monoclinic Tl3Al13S21 [Cm]
functional: r2SCAN
formation energy: -1.20 eV/atom

tetragonal Cs2AuHI6 [I4/mmm]
functional: r2SCAN+rVV10
formation energy: -0.79 eV/atom

Sc2PtPdGa2 [P-6m2]
functional: SevenNet-l3i5 (machine-learned potential)
formation energy: -0.93 eV/atom

Hf3TiP4 [P3m1]
functional: TM
formation energy: -1.33 eV/atom

monoclinic InGa4As3NSb [Cm]
functional: r2SCAN+SOC
remark: doubtful: it includes the strain energy of another functional's geometry
formation energy: -0.29 eV/atom

orthorhombic BaVSe2S [Amm2]
functional: r2SCAN
formation energy: -1.51 eV/atom

trigonal CsCuGeF6 [P312]
functional: PBEsol
formation energy: -2.26 eV/atom

PtVMoSe6 [Cm]
functional: MS2
remark: doubtful: it includes the strain energy of another functional's geometry
formation energy: -0.52 eV/atom

trigonal TlU(PO4)2 [P-3m1]
functional: r2SCAN+U
formation energy: -2.62 eV/atom

RhSn2 [I4/mcm]
functional: vdW-DF3-opt2
formation energy: -0.39 eV/atom

tetragonal ordered MgS0.2Te0.8 [I-4]
functional: PET-MAD-S 1.6 (machine-learned potential)
formation energy: -1.19 eV/atom

orthorhombic Rb2MnTiS4 [Fddd]
functional: r2SCAN+rVV10
formation energy: -1.46 eV/atom

orthorhombic Y7Ru2Bi2 [Imm2]
functional: r2SCAN
formation energy: -0.55 eV/atom

C15 ThIr2
functional: r2SCAN
formation energy: -0.86 eV/atom
experiment: formation enthalpy = -234 kJ/mol (by high-temperature direct synthesis calorimetry)

trigonal CsLiGeF6 [P312]
functional: PBEsol
formation energy: -2.78 eV/atom

tetragonal Zr2Pt9Cu [P4/mmm]
functional: r2SCAN
formation energy: -0.79 eV/atom

tetragonal In2SnSe [I-42d]
functional: LDA
formation energy: -0.20 eV/atom

CdPbSTe [Pmm2]
functional: PBEsol
formation energy: -0.37 eV/atom

orthorhombic TaVMn [Imma]
functional: PBEsol
formation energy: -0.26 eV/atom

monoclinic ordered Bi2S0.5Se0.5Te2 [Pm]
functional: LAK
remark: doubtful: it includes the strain energy of another functional's geometry
formation energy: -0.17 eV/atom

cubic MoGa6 [Fm-3m]
functional: HSE06
formation energy: 0.10 eV/atom

orthorhombic ZrTi12Sn3 [Pmmm]
functional: r2SCAN
formation energy: -0.21 eV/atom

orthorhombic Zr2AlN3 [Immm]
functional: r2SCAN
formation energy: -1.57 eV/atom

rhombohedral Sc4Au3Sn [R-3m]
functional: HSE06
remark: doubtful: it includes the strain energy of another functional's geometry
formation energy: -0.80 eV/atom